Calculated properties

PBEsol predicts that HgCd2S2Se [Imm2] has a lowest optical phonon at the zone centre (negative if imaginary) of 26.51 cm⁻¹, a mean linear thermal expansion coefficient at 300 K of 1.974 10⁻⁶/K, a mean Grüneisen parameter at 300 K of 0.229, a heat capacity at constant pressure at 300 K of 141.42 J/(mol K) and an entropy at 298.15 K of 248.04 J/(mol K).
PBEsol+DMFT gives rhombohedral LaNiO₃ (under biaxial strain of +3% in the (0001) plane) an electronic heat capacity coefficient γ of 10.970 mJ/(mol K²). When LaNiO3 (R-3c) is measured, the Sommerfeld coefficient is 11.7 mJ/(mol K²) (on a single crystal).